{"formula": "cubic CuCr5Se8", "sg": "F-43m", "case": "(001) in-plane biaxial strain of -1.2%", "xc": "hybrid DFT (HSE06)", "net spin moment [μB/atom]": 1.1}
{"formula": "monoclinic KAlF4 (potassium aluminium tetrafluoride)", "sg": "P21/m", "xc": "DFT (r2SCAN)", "net spin moment [μB/atom]": 0.0}
{"formula": "tetragonal FrCuF3", "sg": "P4/mbm", "xc": "DFT (r2SCAN)", "net spin moment [μB/atom]": 0.0}
{"formula": "LiPN2", "sg": "I-42d", "xc": "DFT (r2SCAN)", "net spin moment [μB/atom]": 0.0}
{"formula": "monoclinic BaZnSbTe4", "sg": "Pc", "xc": "DFT (r2SCAN)", "net spin moment [μB/atom]": 0.0}
{"formula": "monoclinic Mn3(SeO3)4", "sg": "P21/c", "xc": "r2SCAN+U+rVV10", "remark": "the magnetic order is undecided", "net spin moment [μB/atom]": 0.0}
{"formula": "monoclinic C5H11GdO8", "sg": "P21/m", "xc": "r2SCAN+rVV10", "net spin moment [μB/atom]": 0.3}
{"formula": "h-YFO", "sg": "P63cm", "xc": "r2SCAN+U", "remark": "the magnetic order is undecided", "net spin moment [μB/atom]": 0.0}
{"formula": "rhombohedral Ti2Te3", "sg": "R-3m", "xc": "PBEsol+SOC", "net spin moment [μB/atom]": 0.3}
{"formula": "triclinic Y2CuGe4O12", "sg": "P-1", "xc": "r2SCAN+U", "net spin moment [μB/atom]": 0.1}
{"formula": "cubic NbCo4Pt", "sg": "F-43m", "xc": "DFT (r2SCAN)", "net spin moment [μB/atom]": 1.1}
{"formula": "tetragonal Li2CaPuF8", "sg": "I-4", "xc": "DFT (r2SCAN)", "net spin moment [μB/atom]": 0.3}
{"formula": "UCu2Si2", "sg": "P4/nmm", "case": "+3% biaxial strain in the (100) plane", "xc": "mBEEF", "net spin moment [μB/atom]": 0.5, "observed": "UCu2Si2 (I4/mmm): net moment 0.35 μB/atom (at 2 K, by magnetisation measurements, on a single crystal)"}
{"formula": "rhombohedral KRuBi2O6", "sg": "R3", "case": "(0001) in-plane biaxial strain of -1.2%", "xc": "DFT (r2SCAN)", "net spin moment [μB/atom]": 0.3}
{"formula": "FeTiO3", "sg": "P-1", "xc": "r2SCAN+U", "net spin moment [μB/atom]": 0.0}
{"formula": "trigonal InRu2O6", "sg": "P-3m1", "xc": "DFT (r2SCAN)", "net spin moment [μB/atom]": 0.0}
{"formula": "trigonal Zr2VS4Se2", "sg": "P3m1", "case": "at 2 GPa", "xc": "optPBE-vdW", "net spin moment [μB/atom]": 0.1}
{"formula": "NiS3O9", "sg": "Cc", "xc": "r2SCAN+U", "net spin moment [μB/atom]": 0.0}
{"formula": "Mn6GePo4", "sg": "P4/n", "xc": "r2SCAN+rVV10", "net spin moment [μB/atom]": 0.0}
{"formula": "KRbCrH5", "sg": "Pmmm", "xc": "r2SCAN+rVV10", "remark": "not the ground state", "net spin moment [μB/atom]": 0.4}
{"formula": "rhombohedral CdZn3TeSe3", "sg": "R3m", "xc": "r2SCAN+rVV10", "net spin moment [μB/atom]": 0.0}
{"formula": "HfZn5", "sg": "F-43m", "xc": "DFT (r2SCAN)", "net spin moment [μB/atom]": 0.0}
{"formula": "monoclinic CoAgRu6", "sg": "P2/m", "xc": "DFT (r2SCAN)", "net spin moment [μB/atom]": 0.3}
{"formula": "cubic Lu2NiAl", "sg": "Fm-3m", "xc": "DFT (r2SCAN)", "net spin moment [μB/atom]": 0.0}
{"formula": "orthorhombic SrMnN2", "sg": "Cmce", "xc": "DFT (r2SCAN)", "net spin moment [μB/atom]": 0.0}
{"formula": "monoclinic Ti4Zn2O", "sg": "C2/m", "xc": "DFT (r2SCAN)", "net spin moment [μB/atom]": 0.0}
{"formula": "tetragonal V8Zn", "sg": "I4/mmm", "xc": "DFT (r2SCAN)", "net spin moment [μB/atom]": 0.0}
{"formula": "VPt5Ge", "sg": "P4/mmm", "xc": "DFT (r2SCAN)", "net spin moment [μB/atom]": 0.2}
{"formula": "tetragonal Pd2Pt2NiCu3", "sg": "P4/mmm", "case": "(2+2) SL", "xc": "DFT-LDA", "net spin moment [μB/atom]": 0.2}
{"formula": "tetragonal TiCr2Ni9", "sg": "P4/mmm", "xc": "DFT (r2SCAN)", "net spin moment [μB/atom]": 0.4}
{"formula": "half-Heusler NdNiBi", "xc": "PBEsol+SOC", "net spin moment [μB/atom]": 1.0}
{"formula": "La6FeNiIn2", "sg": "I4mm", "xc": "DFT (r2SCAN)", "net spin moment [μB/atom]": 0.0}